{"compound": "TiWHf2O8", "space_group": "Cmm2, no. 35", "method": "PET-OMat-S (machine-learned potential)", "volume [Å³/atom]": 12}
{"compound": "InZr4", "space_group": "Imma, no. 74", "method": "r²SCAN", "volume [Å³/atom]": 22}
{"compound": "NbTiPb2O6", "space_group": "P4/mmm, no. 123", "method": "HSE06", "volume [Å³/atom]": 13}
{"compound": "La2Se2S", "space_group": "Cmc2_1, no. 36", "method": "r2SCAN+rVV10", "volume [Å³/atom]": 28}
{"compound": "Co5Ir", "space_group": "P-62m, no. 189", "method": "MACE-MPA-0 (machine-learned potential)", "volume [Å³/atom]": 12}
{"compound": "SnNi6As", "space_group": "P4/mmm, no. 123", "method": "r²SCAN", "volume [Å³/atom]": 12}
{"compound": "CrNaF6", "space_group": "Fm-3m, no. 225", "method": "PET-OMat-S (machine-learned potential)", "volume [Å³/atom]": 17}
{"compound": "Sr5In2Bi6", "space_group": "Pbam", "method": "r2SCAN+rVV10", "volume [Å³/atom]": 35}
{"compound": "WMn2B4", "space_group": "Immm", "system": "+3% biaxial strain in the (010) plane", "method": "r²SCAN", "remark": "doubtful", "volume [Å³/atom]": 9}
{"compound": "RuNa2SbO6", "space_group": "R-3, no. 148", "method": "r²SCAN", "volume [Å³/atom]": 13}
{"compound": "FeOBr", "space_group": "Pmmn, no. 59", "method": "r2SCAN+U", "volume [Å³/atom]": 19}
{"compound": "Au3NaGe", "space_group": "Pa-3, no. 205", "method": "r²SCAN", "volume [Å³/atom]": 19, "observed": "volume = 18.35 Å³/atom (diffraction)"}
{"compound": "Cu2PtRh", "space_group": "R-3m, no. 166", "method": "r²SCAN", "volume [Å³/atom]": 13}
{"compound": "Ru3HfN4", "space_group": "C2/m, no. 12", "method": "r²SCAN", "volume [Å³/atom]": 10}
{"compound": "Ti3ZrSe12", "space_group": "Cm, no. 8", "system": "+1% uniaxial strain along [100]", "method": "rev-vdW-DF2", "volume [Å³/atom]": 22}
{"compound": "WOCl3", "space_group": "P4_2/mnm, no. 136", "method": "r2SCAN+U+rVV10", "volume [Å³/atom]": 22}
{"compound": "Ca4Mg3H14", "space_group": "P-62m", "method": "r²SCAN", "volume [Å³/atom]": 11}
{"compound": "WSnSSe3", "space_group": "Pm, no. 6", "method": "r2SCAN+rVV10", "volume [Å³/atom]": 24}
{"compound": "La2Nb2O5Se2", "space_group": "I4/mmm", "method": "r²SCAN", "volume [Å³/atom]": 18}
{"compound": "Nb2TiZnO8", "space_group": "P2, no. 3", "method": "r²SCAN", "volume [Å³/atom]": 11}
{"compound": "SiTe2", "space_group": "Pa-3, no. 205", "method": "r²SCAN", "volume [Å³/atom]": 26}
{"compound": "Ruddlesden-Popper Zr2Ba3S7", "space_group": "P4_2/mnm, no. 136", "method": "vdW-DF-cx", "volume [Å³/atom]": 26, "observed": "volume = 26.32 Å³/atom (153 K, diffraction)"}
{"compound": "MoWV2", "space_group": "Fm-3m, no. 225", "method": "PET-MAD-S 1.6 (machine-learned potential)", "volume [Å³/atom]": 15}
{"compound": "Ta5Cr4Mn", "space_group": "P4/mmm", "method": "r²SCAN", "volume [Å³/atom]": 15}